Computed values

MnSn2 in I4/mcm, tetragonal was studied in PBEsol, where its unit-cell edge length a equals 6.511 angstrom and its c-axis lattice parameter equals 5.327 angstrom. As measured, it has a = 6.66, c = 5.44 Å (CuAl2 type, X-ray diffraction). Fe5Co in P-1, triclinic was studied in r2SCAN, where its unit-cell edge length a equals 2.845 angstrom, its b lattice parameter equals 4.734 angstrom, its c-axis lattice parameter equals 5.696 angstrom, its density equals 8.101 g/cm³, its average nearest-neighbor distance equals 2.446 angstrom and its mean bond length at the Co site for 8-fold coordination equals 2.445 angstrom. Within r2SCAN, wurtzite AlP in P63mc (-1.6% biaxial strain in the (0001) plane) is found to have a unit-cell edge length a of 3.800 angstrom, a c-axis lattice parameter of 6.395 angstrom, a density of 2.407 g/cm³, an average nearest-neighbor distance of 2.344 angstrom, a shortest P–X distance (X in the first shell) of 2.344 angstrom and a d_max from P to its first coordination shell of 2.373 angstrom. Measurements on unstrained AlP (cubic, F-43m) find a density of 2.4 g/cm³ (300 K). Ge_Ga (site 2 of 2) in defect chalcopyrite MnGa2Se4 (doped with 10% germanium) was studied in r2SCAN, where its unit-cell edge length a equals 5.690 angstrom, its c-axis lattice parameter equals 10.94 angstrom, its average distance from the impurity site to the 4 nearest atoms equals 2.531 angstrom and its per-atom volume change ΔV/V_0 equals 0.424 %. Sc2InAl2N5 in C2/m was studied in r2SCAN, where its unit-cell edge length a equals 10.15 angstrom, its b lattice parameter equals 3.107 angstrom, its c-axis lattice parameter equals 7.624 angstrom, its density equals 5.223 g/cm³, its average nearest-neighbor distance equals 2.094 angstrom and its β (conventional cell) equals 119.6 degrees. C11H8BrN3O in P-1 (at 4 GPa) was studied in HSE06+D3, where its unit-cell edge length a equals 5.551 angstrom, its b lattice parameter equals 6.741 angstrom, its c-axis lattice parameter equals 12.81 angstrom, its density equals 2.148 g/cm³, its average nearest-neighbor distance equals 1.175 angstrom and its shortest Br–X distance (X in the first shell) equals 1.870 angstrom. As measured, C11H8BrN3O (P-1) has a = 5.84, b = 7.332, c = 13.336 Å (single crystal, 120 K, single-crystal X-ray diffraction, on the paper's own axes). Within r2SCAN, Zn_Au (next to 10 Mg) in Mg5Au3 in I4/mcm, tetragonal (doped with 5.56% zinc) is found to have a unit-cell edge length a of 10.59 angstrom, a c-axis lattice parameter of 5.355 angstrom, an average distance from the impurity site to the 10 nearest atoms of 2.945 angstrom and a per-atom volume change ΔV/V_0 of 0.133 %. Yb2Ni12P7 in P-6, hexagonal was studied in PBE+D3, where its unit-cell edge length a equals 8.959 angstrom and its c-axis lattice parameter equals 3.598 angstrom. Experimentally, Yb2Ni12P7 (P-6) has a = 9.051, c = 3.658 Å (diffraction). Within r2SCAN, Hf_Pt (next to 12 Pt) in Pt7Cu in Fm-3m, cubic (1 of 28 replaced) is found to have a unit-cell edge length a of 7.833 angstrom, an average distance from the impurity site to the 12 nearest atoms of 2.760 angstrom and a per-atom volume change ΔV/V_0 of 0.805 %. AlBNP in C2/m (at 10 GPa) was studied in r2SCAN+rVV10, where its unit-cell edge length a equals 11.87 angstrom, its b lattice parameter equals 3.177 angstrom, its c-axis lattice parameter equals 5.547 angstrom, its density equals 2.928 g/cm³, its average nearest-neighbor distance equals 1.648 angstrom and its shortest Al–X distance (X in the first shell) equals 1.851 angstrom. Within SCAN, PdIn in Pm-3m, cubic is found to have a unit-cell edge length a of 3.255 angstrom. In the lab, it shows a = 3.25 Å (B2). Within r2SCAN, CsZn4BiAs2 in P4/mmm, tetragonal is found to have a unit-cell edge length a of 4.267 angstrom, a c-axis lattice parameter of 11.15 angstrom, a density of 6.157 g/cm³, an average nearest-neighbor distance of 2.723 angstrom, a shortest Cs–X distance (X in the first shell) of 3.822 angstrom and a d_max from Cs to its first coordination shell of 4.267 angstrom.